delta-HAlO2 [No. 31] by GGA-PBEsol -> a 2.837 Å, length of lattice vector b 4.183 Å, c-axis length 4.698 Å, ρ_calc 3.574 g/cc, average nearest-neighbour interatomic distance 1.357 Å, shortest Al nearest-neighbour distance 1.880 Å [expt.: a = 2.83 Å (single crystal, 295 K, single-crystal X-ray diffraction, on the paper's own axes), density = 3.533 g/cm³ (δ)]
zircon-type scandium phosphate, -1% biaxial strain in the (001) plane by GGA-PBE -> a 6.603 Å, c-axis length 5.866 Å, ρ_calc 3.634 g/cc, average nearest-neighbour interatomic distance 1.651 Å, shortest Sc nearest-neighbour distance 2.162 Å, longest Sc–neighbour distance in the first coordination sphere 2.281 Å [expt.: ScPO4 (xenotime (zircon-type) tetragonal, I41/amd): a = 6.571, c = 5.789 Å (300 K, powder XRD); unstrained ScPO4 (tetragonal, I41/amd): density = 3.7 g/cm³]
greenockite (cadmium sulfide) by GGA-PBEsol -> a 4.124 Å, c-axis length 6.710 Å, ρ_calc 4.855 g/cc, average nearest-neighbour interatomic distance 2.521 Å, d_min(Cd–any atom) 2.521 Å [expt.: a = 5.83 Å, density = 4.82 g/cm³ (greenockite, hexagonal)]
ZnTe (zinc telluride) [No. 216], at 2 GPa by GGA-PBEsol -> a 5.996 Å, ρ_calc 5.946 g/cc, average nearest-neighbour interatomic distance 2.596 Å, shortest Zn nearest-neighbour distance 2.596 Å, longest Zn–neighbour distance in the first coordination sphere 2.596 Å, volumetric strain -3.352 % [expt.: ZnTe (F-43m) at ambient pressure: a = 6.088 Å; ZnTe (cubic, F-43m) at ambient pressure: density = 5.636 g/cm³ (single crystal, 298 K)]
TiWN (titanium tungsten nitride) [No. 156] by GGA-PBEsol -> a 2.979 Å, c-axis length 4.654 Å, ρ_calc 11.41 g/cc, average nearest-neighbour interatomic distance 2.073 Å
layered lithium cobalt oxide [No. 166], +1.5% biaxial strain in the (0001) plane by GGA-PBEsol -> a 2.857 Å, c-axis length 13.66 Å, ρ_calc 5.047 g/cc, average nearest-neighbour interatomic distance 1.964 Å, shortest Co nearest-neighbour distance 1.919 Å, longest Co–neighbour distance in the first coordination sphere 1.919 Å [expt.: unstrained LiCoO2 (layered rhombohedral, R-3m): a = 2.817, c = 14.045 Å, density = 5.05 g/cm³]
W (tungsten) [No. 229] by r²SCAN -> a 3.173 Å, ρ_calc 19.11 g/cc, average nearest-neighbour interatomic distance 2.748 Å, average distance between W and its 8 nearest neighbours 2.748 Å [expt.: a = 3.16 Å (bcc, pyrolytic deposit), density = 19.25 g/cm³ (near STP)]
Ru3Rh2NiAl6 [C2/m] by GGA-PBE -> a 7.310 Å, length of lattice vector b 12.65 Å, c-axis length 4.213 Å
rock salt zirconium nitride [No. 225] by GGA-PBEsol -> a 4.554 Å, ρ_calc 7.399 g/cc, average nearest-neighbour interatomic distance 2.277 Å, shortest Zr nearest-neighbour distance 2.277 Å, longest Zr–neighbour distance in the first coordination sphere 2.277 Å [expt.: a = 4.585 Å (NaCl type, single crystal, neutron diffraction), density = 7.32 g/cm³ (theoretical density)]
gray tin (tin) by r²SCAN -> a 6.568 Å, ρ_calc 5.565 g/cc, average nearest-neighbour interatomic distance 2.844 Å, shortest Sn nearest-neighbour distance 2.844 Å, longest Sn–neighbour distance in the first coordination sphere 2.844 Å [expt.: a = 6.48 Å (α), density = 5.75 g/cm³ (grey tin, 293 K)]
Mo4S5Se3 [No. 156], Bi_Mo (site 1 of 4), 1 in 12 by PBE+D3(BJ) -> a 3.254 Å, c-axis length 24.52 Å, average bond length at the dopant site (6 nearest neighbors) 2.753 Å, relative change in mean atomic volume 3.183 %
hcp Re [P63/mmc] by GGA-PBEsol -> a 2.750 Å, c-axis length 4.444 Å, ρ_calc 21.24 g/cc, average nearest-neighbour interatomic distance 2.731 Å [expt.: a = 2.76, c = 4.45 Å, density = 21 g/cm³ (hcp, 293 K)]